With r2SCAN, we obtain for ScPd9Bi2 (P4/mmm, tetragonal) a reflectance (450 nm) of 61 %, a reflectance (550 nm) of 63 %, a reflectance (633 nm) of 62 % and a reflectance (650 nm) of 61 %. With r2SCAN+rVV10, we obtain for Tb7RhI12 (R-3, rhombohedral) an electrons per atom (filled shells, Tb 5d) of 2.0, an electrons per atom (filled shells, Rh 4d) of 8.0, a band centre from the valence band top (filled shells, Rh 4d) of -2.98 eV, an electrons per atom (filled shells, I 5p) of 5.3 and a band centre from the valence band top (filled shells, I 5p) of -4.46 eV. Calculations on the neutral Al vacancy in Zr3AlN (Cmcm, orthorhombic) (Al-rich) with r2SCAN yield a formation energy of 2.96 eV. With r2SCAN + SOC, we obtain for C22H16Cd2N6O8 (P-1, triclinic) a valence spin splitting of 0.00 meV, a valence spin splitting coefficient α of 0.00 eV Å, a conduction spin splitting of 0.00 meV and a conduction spin splitting coefficient α of 0.00 eV Å. With SevenNet-0+D3(BJ) (machine-learned potential), we obtain for MgCd2Zn2O5 (R3m, rhombohedral) (-1% (10-10) biaxial strain) (remark: without LO-TO splitting) a highest zone-center phonon of 581 cm⁻¹. With r2SCAN, we obtain for SrPtAl (P2_13, cubic) a states at the Fermi level per eV per atom of its element (Sr 4d) of 0.34, a states at the Fermi level per eV per atom of its element (Pt 5d) of 0.14 and a states at the Fermi level per eV per atom of its element (Al 3p) of 0.54. Calculations on Ca6AsP2Br3 (C2/m, monoclinic) with r2SCAN+rVV10 yield a distance to the next valence band of 0.00 eV. Calculations on CsBaRhO3 (C2/m, monoclinic) with r2SCAN yield an electron density of states mass of 8.8 m_e, an effective density of conduction states at 300 K of 6.6e+20 per cm³, a distance to the next conduction band of its spin of 0.06 eV, a hole mass of 1.7 m_e, a hole density of states mass of 7.8 m_e and an effective density of valence states at 300 K of 5.4e+20 per cm³. With LMBJ, we obtain for chalcopyrite AgAlTe2 a calculated band gap of 1.97 eV. As measured, AgAlTe2 (I-42d) has a band gap of 2.3 eV. With HSE06, we obtain for Sb on the Sn site in SnF4 (I4/mmm, tetragonal) a transition level above valence band (+1/0) of 4.61 eV, a transition level below conduction band (+1/0) of 1.06 eV, a transition level above valence band (0/-1) of 4.91 eV and a transition level below conduction band (0/-1) of 0.77 eV. With r2SCAN+rVV10, we obtain for Ca3Sb2F (Pnma, orthorhombic) a nearest neighbours (Ca–F) of 2.32 Å and a nearest neighbours (Ca–Sb) of 3.10 Å. With r2SCAN+SOC, we obtain for Nb4VCrC2N4 (Cm, monoclinic) (-3% (100) biaxial strain) a volume of 9.8 Å³ per atom. Calculations on plumboselite (Pb3O2(SeO3)) with r2SCAN and r2SCAN+rVV10 (remark: signs depend on the cell's orientation) yield a Pockels coefficient (r33) of -3.03 pm/V, a Pockels coefficient (r23) of -1.94 pm/V, a Pockels coefficient (r42) of -0.66 pm/V, a Pockels coefficient (r13) of 0.49 pm/V and a Pockels coefficient (r51) of 0.29 pm/V. Calculations on MnCo3Ga4 (P4/mmm) with HISS yield a density of states within about 0.2 eV of the Fermi level of 0.311 states/eV per atom, a spin polarisation near the Fermi level of -31.75 % and a largest spin moment on one atom of 4.371 μB. With r2SCAN+rVV10, we obtain for TcIBr3 (Cc, monoclinic) a sizes of spin moments (with spin-orbit coupling, Tc) of 1.93 μB. Calculations on MgHgS2 (C2/m, monoclinic) (lattice fixed to that of MgHgSe2) with G0W0+BSE yield a binding energy of the lowest direct exciton of 0.281 eV. With r2SCAN with HSE06 band edges, we obtain for the F vacancy in Mg5(BO3)3F (Pnma, orthorhombic) (in the growth limit that most favours this defect) a formation energy with Fermi level at valence band top (charge +1) of -2.71 eV, a formation energy with Fermi level at valence band top (charge 0) of 1.88 eV and a formation energy with Fermi level at valence band top (charge -1) of 7.46 eV. With r2SCAN+rVV10, we obtain for La3As2 (R-3m, rhombohedral) a mean Bader charge (La) of 1.16 e and a mean Bader charge (As) of -1.75 e. Calculations on fluorite-type ZrH2 with r2SCAN yield a volume of 9.2 Å³ per atom. When ZrH2 (I4/mmm) is measured, the volume is 9.25 Å³/atom (diffraction). With r2SCAN+rVV10, we obtain for Pb2CuBr5 (C2/c, monoclinic) a calculated least direct gap with spin-orbit coupling of 0.99 eV. With r2SCAN, we obtain for Br substituting for Se in Cs2NbSeCl5 (I4mm) (1 in 4) a net spin moment of the cell of 1 μB and a largest spin moment on one atom of 0.718 μB. With r2SCAN, we obtain for Zr3VRu4 (P4/mmm) a mean spins with what they induce (V) of 1.13 μB. With HSE06, we obtain for Tl4WF6 (P4/mnc, tetragonal) a sizes of the largest moments within atomic spheres (W) of 1.46 μB. With r2SCAN, we obtain for Ta3Mo2 (I4/mmm) a resistivity times mean free path, ρλ (along c) of 9.470 10⁻¹⁶ Ω m².